DFT results

HSE06 predicts that CdSiO3 (C2/c) has a calculated bandgap of 4.45 eV. Experiment gives CdSiO3 (P21/c) a band gap of 5.1 eV (powder, 10 K, synchrotron UV-VUV luminescence excitation edge).